| formula | space group | case | experiment | method | remark | result |
|---|---|---|---|---|---|---|
| Cs3AgSe2 | R-3c, no. 167 | - | - | hybrid DFT (HSE06) | - | calculated band gap 2.78 eV |
| V2Ni3Pt | Pmm2 | - | - | DFT (r2SCAN) | - | g(EF) 0.74 per eV per atom |
| AgRbK2OI2 | I4mm, no. 107 | - | - | r²SCAN+D3(BJ) | - | softest optical mode frequency at q = 0 (negative if unstable) 20.23 cm-1; ε∞ (isotropic average) 3.216; isotropically averaged refractive index n(λ → ∞) 1.793; Δn (ne − no) 0.095 |
| LaAgAu2Ga2 | P-3m1, no. 164 | - | - | DFT (r2SCAN) | - | bulk modulus K 96 GPa |
| Rb2LiInF6 | Fm-3m, no. 225 | - | - | r²SCAN with spin–orbit coupling | - | energy separation of the spin-split valence bands 0.00 meV; k-linear spin-splitting coefficient of the valence band 0.00 eV Å; conduction-band spin splitting 0.00 meV; conduction-band spin-splitting coefficient α 0.00 eV Å |
| WSi2 deposited on Si(110), with Sr segregation | - | - | - | DFT (r2SCAN) | - | interfacial energy 1.46 J/m2 |
| Zr2ON2 | C2/m, no. 12 | - | - | diffusion Monte Carlo on cohesion (with LDA's fixed nodes) | - | diffusion Monte Carlo cohesive energy 7.27 eV per atom |
| L12 Ni3In | - | - | Ni3In (P63/mmc): formation enthalpy = -46.93 kJ/mol (298.15 K, experimental value quoted from Schmid) | DFT (r2SCAN) | - | formation energy -0.04 eV per atom |
| Mn3Ni7Ge2 | I4/mmm, no. 139 | - | - | DFT (r2SCAN) | - | spectral width of the indefinite-permittivity range 0.00 eV; mean interband ε″ (800–2500 nm) 41 |
| Mg8YZn4 | C2/m, no. 12 | V_{Y}^{×}, calculated in a cell of 52 atoms | - | DFT (r2SCAN) | - | average outward movement of the atoms coordinating the defect site 0.018 angstrom; largest displacement magnitude among host-lattice atoms 0.146 angstrom |
| Fm-3m CaS(100)/P6_3/m LaBr3(10-10) stack, coincidence cell 2 | - | - | - | r²SCAN+rVV10 | - | work of interfacial separation 0.215 J/m2; closest atomic contact across the interface 3.02 angstrom; interface dipole (ID) 0.135 eV |
| zinc selenide | - | 1 GPa | ZnSe (F-43m) at ambient pressure: electronic permittivity = 6.2; ZnSe (cubic, F-43m) at ambient pressure: refractive index = 2.6 (single crystal, at 633 nm) | DFT-PBEsol | doubtful | ε∞ (isotropic average) 7.396; isotropically averaged refractive index n(λ → ∞) 2.720 |
| Tl2NpI2Cl4 | C2/m | - | - | r²SCAN+rVV10 | - | effective hole mass along a direction tilted 10° from the normal to the a–b plane 2.0 m₀; hole effective mass at 10° from the a axis 7.3 m₀; mh* (∥ b) 9.2 m₀ |
| BiMg2O4 | Fd-3m | - | - | DFT (r2SCAN) | - | elastic stiffness C11 172 GPa; elastic stiffness C12 115 GPa; elastic stiffness C44 58.4 GPa |
| Pnma NiGe(101)/R3m InSe(0001) stack | - | - | - | r²SCAN+rVV10 with HSE06 band edges | this method failed a lab check: a barrier's change between two metals on one substrate | electron barrier height 0.205 eV; hole barrier height 0.919 eV |
| barium vanadium sulfide | Cc, no. 9 | - | BaVS3 (hexagonal, P63/mmc): density = 4.28 g/cm³ (X-ray diffraction) | DFT (r2SCAN) | - | energy above the ground-state hull 6 meV/atom; E_coh per atom 4.78 eV per atom; calculated density 3.98 g/cm3 |
| PaPb3 | Pm-3m, no. 221 | - | - | DFT (r2SCAN) | - | maximum on-site magnetic moment 1.30 μ_B; magnetization 0.00 T; modulus of the electron spin polarization P(EF) 0.00 %; FM stabilisation energy against the most favourable competing order -59 meV per magnetic atom |
| La2PdPtSn4 | Amm2 | - | - | DFT (r2SCAN) | - | mean interband ε″ (800–2500 nm) 26 |
| LaY2Ag3 | P4/mmm | - | - | DFT (r2SCAN) | - | magnetic moment per atom 0.03 Bohr magnetons per atom |
| monoclinic HfO2 | P21/c | +1.5% shear strain between [100] and [010] | HfO2 (monoclinic, P21/c): refractive index = 2.01 (film, at 550 nm, spectroscopic ellipsometry); unstrained HfO2 (phase not stated): electronic permittivity = 4 (refractive index squared) | DFT (r2SCAN) | - | softest optical mode frequency at q = 0 (negative if unstable) 112.0 cm-1; ε∞ (isotropic average) 4.541; isotropically averaged refractive index n(λ → ∞) 2.131 |
| Ca5MgTe6 | C2/m | Mn on Mg's site, in the growth that favours it most | - | r²SCAN+rVV10 with HSE06 band edges | - | defect formation energy at the valence band maximum (q = -1) 2.62 eV; defect formation energy at the valence band maximum (q = -2) 5.74 eV |
| InSnSe3 | P-1 | - | - | hybrid DFT (HSE06) | - | calculated band-gap energy (incl. SOC) 0.00 eV |
| Pb2ZnNpO6 | P2_1/c, no. 14 | 237Np Mössbauer spectrum | - | DFT (r2SCAN) | - | isomer shift at Np nuclei (NpAl2 standard) -60 mm/s |
| FrZnH3 | P2_1/c, no. 14 | - | - | DFT (r2SCAN) | - | electric field gradient (EFG) Vzz at francium nuclei -9.82 ×10²¹ V/m²; asymmetry parameter η of the Fr EFG tensor 0.55; electric field gradient (EFG) Vzz at zinc nuclei 10.5 ×10²¹ V/m²; asymmetry parameter η of the Zn EFG tensor 0.72; abs(CQ) for Zn 31.0 MHz; highest Zn NQR frequency 8.59 MHz |
| TiNbZnSn | Pmmm, no. 47 | - | - | DFT (r2SCAN) | - | mean atomic volume 17.3 A^3/atom |
| single-layer MoSSe (S side down) in contact with Os(0001) | - | - | - | r²SCAN+rVV10 | - | rigid work of separation 1.490 J/m2; interfacial spacing 2.311 angstrom; WF of the contact 5.512 eV; vacuum-level shift ΔE_vac upon sheet adsorption -1.190 eV |
| Ba6Sb2AsN | P2_1/c, no. 14 | - | - | r²SCAN+rVV10 | - | shear modulus G 13.4 GPa; Young's modulus 35.5 GPa; Poisson's coefficient ν 0.32; calculated density 5.02 g/cm3; bulk modulus B 32.9 GPa; AU 0.68 |
| BiTeSe | C2/m | - | - | HSE06 with spin–orbit coupling | - | S (undoped, third-best conducting axis, 300 K) -58 μV K⁻¹; S (undoped, third-best conducting axis, 600 K) 100 μV K⁻¹; S (undoped, third-best conducting axis, 900 K) 147 μV K⁻¹ |
| Ba2MgWN4 | Pmmn, no. 59 | - | - | DFT (r2SCAN) | - | mean atomic volume 17.9 A^3/atom |
| LaAuGa | P-6m2, no. 187 | - | - | DFT (r2SCAN) | - | first-neighbor distance r(Au–Ga) 2.69 angstrom; first-neighbor distance r(La–Ga) 3.17 angstrom; first-neighbor distance r(La–Au) 3.26 angstrom |
| BaZnTeO5 | C2/c, no. 15 | - | - | DFT (r2SCAN) | - | energy above the ground-state hull 26 meV/atom; E_coh per atom 4.35 eV per atom; calculated density 5.91 g/cm3; ΔEf with SOC -1.846 eV per atom |
| InSnBi | Pnma | +1.5% biaxial strain in the (010) plane, other dimensions held | - | revTPSS | - | density of states N(E) averaged over approximately EF ± 0.4 eV 0.549 states/eV per atom |